Computed values

We ran r2SCAN on ordered Ag2Te0.75Se0.25 (space group P1, No. 1) and found that its formation energy relative to the convex hull is 25 meV/atom, its atomization energy per atom is 2.78 eV/atom, its density is 7.84 g/cm³ and its formation energy per atom including spin-orbit coupling is -0.080 eV/atom.
We ran r2SCAN + SOC on conduction-band electrons in Ba3Zr2TiO9 (space group P-3m1, No. 164) and found that its thermoelectric power at 600 K and a carrier density of 1e+18 cm⁻³ is -712 uV/K, its thermoelectric power at 600 K and a carrier density of 1e+19 cm⁻³ is -514 uV/K, its thermoelectric power at 600 K and a carrier density of 1e+20 cm⁻³ is -319 uV/K and its thermoelectric power at 600 K and a carrier density of 1e+21 cm⁻³ is -142 uV/K.
We ran PBEsol on PdRuF6 (space group R-3, No. 148) ((0001) biaxial strain, ε = -1%) (remark: doubtful: a reported test of magnetic order or of stability may not show what is said of it) and found that its largest local spin magnetic moment μ_spin is 1.038 μB.
We ran r2SCAN on Y2TaPt4Ga3 (space group P-4m2, No. 115) and found that its bulk elastic modulus is 151 GPa.
We ran r2SCAN on YSc2RhPd2Sn3 (space group Amm2, No. 38) and found that its avg. Im ε_inter for λ from 800 to 2500 nm is 14.
We ran HSEsol on a (1 0 0)-oriented surface of Ir5Pt (space group Cmmm, No. 65) (t_film = 7.7 Å) (remark: doubtful) and found that its density of states within about 0.2 eV of the Fermi energy is 1.101 states/eV per atom.
We ran r2SCAN on Y2FeGe2 (space group C2/m, No. 12) and found that its Drude plasma frequency is 1.24 eV, its root-mean-square Fermi velocity is 1.61 ×10⁵ m/s, its ρλ is 56.0 ×10⁻¹⁶ Ω m², its minimum plasma frequency is 1.10 eV, its maximum Drude plasma frequency is 1.33 eV and its best-axis ρλ is 48.4 ×10⁻¹⁶ Ω m².
We ran r2SCAN on CaPb3 (space group Pm-3m, No. 221) (remark: metallic, and in good metals electrons carry most of the heat) and found that its electron thermal conductivity at room temperature via the Wiedemann–Franz relation (PBEsol including spin–orbit interaction) is 17 W/m-K, its Pugh's ratio B/G is 2.21, its vl is 2.71 km s⁻¹, its speed of sound (transverse waves) is 1.44 km s⁻¹, its average sound velocity is 1.61 km s⁻¹, its ΘD is 155 K and its κ_min is 0.32 W/m-K.
We ran r2SCAN on Co2Si on ZnO(0001) and found that its specific interface energy γi is 1.29 J/m2.
When W2MoSe6 (space group P3m1, No. 156) is calculated with r2SCAN+rVV10, the mh* (ab plane) is 0.89 m₀ and the hole effective mass along c is 3.8 m₀.
When WTiV2C4 (space group Pmm2, No. 25) is calculated with PBEsol, the lowest optical phonon frequency at Γ (imaginary shown as negative) is 61.58 cm-1.
When Mg2SnGeS6 (space group R3) is calculated with PBEsol, the mh* (harmonic average over directions) is 0.737 m₀.
We ran r2SCAN+rVV10 on PmBr2Cl (space group Cmcm, No. 63) and found that its conduction-band effective mass is 1.30 m₀.
We ran r2SCAN+rVV10 on SrPt4Bi12 (space group Im-3) and found that its unscreened intraband plasma energy is 3.62 eV, its ħω of the lowest plasmon is 12.67 eV, its −Re(ε)/Im(ε) at a wavelength of 633 nm is 0.27, its solar-weighted absorptance of an optically thick sample is 36 %, its daylight transmission at 10 nm thickness is 20 % and its avg. Im ε_inter for λ from 800 to 2500 nm is 44.
When Cu2Mn4WTe8 (space group P-42m) is calculated with r2SCAN+rVV10, the largest local moment is 4.10 μB, the magnetization is 0.00 T and the energy of the lowest non-ferromagnetic order relative to the ferromagnetic state is -437 meV per magnetic atom.
When Hf2Ag3 (space group P4/nmm, No. 129) is calculated with r2SCAN, the interstitial electron count per f.u. is 0.06.
Experimentally, unstrained GeO2 (P42/mnm) has a static permittivity of 14.5 (single crystal, in the basal plane, infrared reflectance). We ran PBEsol on rutile GeO2 (ε_[110] = -1%, uniaxial) and found that its ε(0) is 13.6.
When Ca2Pt2Al3 (space group C2/m) is calculated with r2SCAN, the stiffness matrix element C46 is 2.9 GPa.
When TiV2Sb (space group Ama2, No. 40) is calculated with r2SCAN, the titanium electric field gradient (Vzz) is -1.79 ×10²¹ V/m², the (Vxx − Vyy)/Vzz at the Ti site is 0.41, the absolute value of the nuclear quadrupole coupling constant of titanium is 10.7 MHz, the highest ν_NQR(Ti) is 2.26 MHz, the antimony electric field gradient (Vzz) is 2.57 ×10²¹ V/m² and the (Vxx − Vyy)/Vzz at the Sb site is 0.58.
We ran HSE06 on the (331) surface of Rb2B12H12 (space group Fm-3) (ending in H (out of BH) over H (out of BH2), BH (out of B2H), H (out of BH), B (out of BH), B (out of B2H), B, RbH, BH (out of BH2), BH, B (out of BH) and BH2, from the bulk band edges) and found that its CBM depth below vacuum is 1.30 eV.
We ran r2SCAN + SOC on conduction-band electrons in Ca4P2Se (space group Fd-3m, No. 227) and found that its peak relaxation-time-normalized power factor at room temperature is 2.8 ×10¹⁰ W/(m K² s), its peak relaxation-time-normalized power factor at 600 K is 7.6 ×10¹⁰ W/(m K² s) and its peak relaxation-time-normalized power factor at 900 K is 13 ×10¹⁰ W/(m K² s).
We ran HSE06 on Sr6UO8 (space group Fm-3m) and found that its calculated min. direct gap is 1.92 eV.
We ran r2SCAN on Ir2ZrSi (space group Cmcm, No. 63) and found that its calculated E_gap is 0.00 eV.
When CoGa2O4 (space group Imma) is calculated with LDA, the length of lattice vector a is 5.601 Å, the cell parameter along the b axis is 5.905 Å and the unit-cell parameter c is 8.303 Å.